Within r2SCAN meta-GGA, trigonal MgBa3Ge2O8 [P-3m1, no. 164] (remark: has imaginary modes; without LO-TO splitting) is found to have a highest-frequency Γ mode without LO–TO splitting of 822 cm-1.
monoclinic ZrYBa2O6 [C2/m, no. 12] (+2.4% biaxial strain in the (001) plane) was studied in MACE-MPA-0 (machine-learned potential) (remark: without LO-TO splitting), where its highest-frequency Γ mode without LO–TO splitting equals 647 cm-1.
Within PET-OMAD-S (machine-learned potential), hexagonal GaV2Ge [P63/mmc, no. 194] (remark: without LO-TO splitting) is found to have a highest-frequency Γ mode without LO–TO splitting of 346 cm-1.
rhombohedral calcium monoselenide [R3m, no. 160] was studied in DFT (PBEsol) (remark: without LO-TO splitting), where its highest-frequency Γ mode without LO–TO splitting equals 268 cm-1. Experimentally, CaSe (Fm-3m) has a highest zone-centre phonon of 168 cm⁻¹ (single crystal, infrared reflection).
Within PET-OMat-S+D3(BJ) (machine-learned potential), Mg4Te2I3Br [Cm] (remark: without LO-TO splitting) is found to have a highest-frequency Γ mode without LO–TO splitting of 294 cm-1.
NbRh3 [Pm-3m] (+3% biaxial strain in the (110) plane) was studied in DFT (PBEsol) (remark: without LO-TO splitting), where its highest-frequency Γ mode without LO–TO splitting equals 232 cm-1.
Within r2SCAN+rVV10, cubic Sc5AgTe8 [F-43m, no. 216] (remark: without LO-TO splitting) is found to have a highest-frequency Γ mode without LO–TO splitting of 255 cm-1.
pyrite-type palladium dinitride [Pa-3, no. 205] was studied in r2SCAN meta-GGA (remark: without LO-TO splitting), where its highest-frequency Γ mode without LO–TO splitting equals 1418 cm-1.